compound, space group, method, bulk modulus [GPa], expt.
CaNiO2, C2/c, r2SCAN+U, 150, -
Sc4RhAu2Ga, "R-3m, no. 166", MACE-MPA-0 (machine-learned potential), 86, -
SrAg3Al2, "P6/mmm, no. 191", PBEsol, 77, -
YHfCu4, "P4/mmm, no. 123", r2SCAN, 114, -
Mg3AgAu2, "P4/mmm, no. 123", r2SCAN, 84, -
NiAs-type beryllium telluride, "P63/mmc, no. 194", r2SCAN+rVV10, 71, "BeTe (zinc blende (B3), F-43m): bulk modulus 66.8 GPa (powder, 300 K)"
K4ZnP2, "R-3m, no. 166", r2SCAN+rVV10, 20, -
SmScO3, Pnma, vdW-DF-cx, 175, -
MnCo3Ga8, "P4/mmm, no. 123", r2SCAN, 107, -
Zn5In2S8, "P2, no. 3", r2SCAN, 56, -
Sr3Ca4Au4, "Immm, no. 71", r2SCAN, 36, -
rock-salt SrO, Fm-3m, r2SCANh, 96, bulk modulus 91.2 GPa (adiabatic)